{"compound": "Sc2GaN3", "space_group": "Immm", "method": "PBEsol on HSE06 bands with spin–orbit coupling", "isotropic average of the electron mobility at T = 300 K [cm²/Vs]": 298.9, "μp at 300 K (isotropic average) [cm²/Vs]": 132.3}
{"compound": "AuSiAs", "space_group": "No. 29", "method": "DFT-r2SCAN", "mass density [g/cm^3]": 7.19, "formation energy ΔEcp relative to the most competing phases [meV/atom]": 109, "E_coh per atom [eV per atom]": 3.67, "total density of states (TDOS) at EF [per eV per atom]": 0.03}
{"compound": "Fe(OH)3", "space_group": "No. 161", "method": "DFT-r2SCAN", "net magnetization [μ_B/atom]": 0.00}
{"compound": "KAs4O6Cl", "space_group": "No. 191", "method": "MS2", "volume per atom [Å³/atom]": 18.0, "measured": "volume 17.68 Å³/atom (diffraction)"}
{"compound": "Sr2Ni3Sb2O12", "space_group": "C2/m", "method": "DFT-r2SCAN", "mass density [g/cm^3]": 5.22, "formation energy ΔEcp relative to the most competing phases [meV/atom]": 22, "E_coh per atom [eV per atom]": 4.74}
{"compound": "B2 LaTl", "method": "DFT-r2SCAN", "net magnetization [μ_B/atom]": 0.00}
{"compound": "AlAsO4", "space_group": "No. 155", "method": "DFT-r2SCAN", "volume per atom [Å³/atom]": 17.4, "measured": "AlAsO4 (P3121): volume 13.66 Å³/atom (diffraction)"}
{"compound": "BaCdAl", "space_group": "Pnma", "method": "r2SCAN+rVV10", "mass density [g/cm^3]": 5.31, "formation energy ΔEcp relative to the most competing phases [meV/atom]": 54, "E_coh per atom [eV per atom]": 2.72, "total density of states (TDOS) at EF [per eV per atom]": 0.77}